compound; symmetry; system; method; remark; result; experiment
ScPtPd2; P4/mmm; pressure: 10 GPa; PBEsol+SOC; -; calculated energy gap 0.0 eV; -
ZnCoFe4O8; R3m; -; DFT (r2SCAN); -; mean Co spin magnetic moment including the spin polarization it induces 2.73 Bohr magnetons; -
Rb2LiIrCl6; I4/m; -; hybrid DFT (HSE06); -; frequency of the lowest Γ-point optical mode (negative values denote imaginary frequencies) 21.67 1/cm; -
B33 ZrNi; -; -; DFT (PBE); -; "lattice parameter b 9.997 Å; c-axis lattice parameter 4.072 Å"; a = 3.268, b = 9.937, c = 4.101 Å (diffraction, on the paper's own axes)
Ba3ZnPtO6; R-3c; electron carriers; HSE06 + SOC; The electrons are so heavy that they may hop rather than move in bands, which the calculation assumes; "S at carrier concentration 1e+18 cm⁻³ and T = 300 K -748 μV/K; S at carrier concentration 1e+19 cm⁻³ and T = 300 K -550 μV/K; S at carrier concentration 1e+20 cm⁻³ and T = 300 K -354 μV/K; S at carrier concentration 1e+21 cm⁻³ and T = 300 K -171 μV/K"; -
SnOF2; Pca21; -; r2SCAN+rVV10 shifted to the HSE06 gap; -; "direct absorption edge (α = 1 μm⁻¹) 4.28 eV; calculated onset energy in excess of the band gap Eg 0.14 eV; direct absorption edge (α = 10 μm⁻¹) 4.93 eV; coefficient of direct absorption for 589 nm light 0.00 per μm; limiting efficiency of a 0.5-micrometre-thick solar cell based on the direct absorption spectrum 0.0 %"; -
BaTiRhP2; I-4m2; -; DFT (r2SCAN); -; "CIELAB lightness L* 70; colour parameter a* -10; yellowness (b*) 2; C* 10"; -
CsSc(SO4)2; P-3m1; -; r2SCAN shifted to the HSE06 gap; -; "direct absorption edge (α = 1 μm⁻¹) 6.46 eV; calculated onset energy in excess of the band gap Eg 0.25 eV; direct absorption edge (α = 10 μm⁻¹) 6.65 eV; coefficient of direct absorption for 589 nm light 0.00 per μm; limiting efficiency of a 0.5-micrometre-thick solar cell based on the direct absorption spectrum 0.0 %"; -